{"compound": "Y₄IrSi₃", "space_group": "Pmm2", "method": "r2SCAN meta-GGA", "bulk modulus B [GPa]": 95.1}
{"compound": "C₃₂H₂₂Cd₂N₆O₁₄", "space_group": "P1̄", "method": "r2SCAN+rVV10", "bulk modulus B [GPa]": 13.4}
{"compound": "CaLaF5", "space_group": "C2/c", "method": "r2SCAN meta-GGA", "bulk modulus B [GPa]": 53.4}
{"compound": "Ti₂IrPdGa₂", "space_group": "P6̄m2", "method": "r2SCAN meta-GGA", "bulk modulus B [GPa]": 153}
{"compound": "PdSn(BO₃)₂", "space_group": "P1̄", "method": "r2SCAN meta-GGA", "bulk modulus B [GPa]": 121}
{"compound": "Ta2O5", "space_group": "C2", "method": "r2SCAN meta-GGA", "bulk modulus B [GPa]": 51.5}
{"compound": "Ni₂Co₃S₈", "space_group": "P6₃mc", "method": "r2SCAN meta-GGA", "bulk modulus B [GPa]": 106}
{"compound": "Ti₆SiBi₂", "space_group": "P6̄2m", "method": "r2SCAN meta-GGA", "bulk modulus B [GPa]": 106}
{"compound": "CdC₂H₃PO₃·H₂O", "space_group": "Pmn2₁", "method": "r2SCAN+rVV10", "bulk modulus B [GPa]": 18.1}
{"compound": "BaNb₂N₄", "space_group": "Cc", "method": "r2SCAN meta-GGA", "bulk modulus B [GPa]": 28.1}
{"compound": "Bi₃W₂SbO₁₂", "space_group": "P1", "method": "r2SCAN meta-GGA", "bulk modulus B [GPa]": 55.3}
{"compound": "SrCa(O2)2", "space_group": "C2/m", "method": "r2SCAN meta-GGA", "bulk modulus B [GPa]": 68.9}
{"compound": "La₂Zn₂In", "space_group": "P4/mbm", "method": "r2SCAN meta-GGA", "bulk modulus B [GPa]": 51.6}
{"compound": "Ti₃Al", "space_group": "Pmmn", "method": "r2SCAN meta-GGA", "bulk modulus B [GPa]": 105, "experiment": "Ti3Al (P63/mmc): bulk modulus 113 GPa"}
{"compound": "Sc₆TaO₁₂", "space_group": "R3̄", "method": "r2SCAN meta-GGA", "bulk modulus B [GPa]": 158}
{"compound": "ferroelectric perovskite CdTiO₃", "space_group": "Pna2₁", "method": "r2SCAN meta-GGA", "bulk modulus B [GPa]": 165, "experiment": "CdTiO3 (phase not stated): bulk modulus 214 GPa"}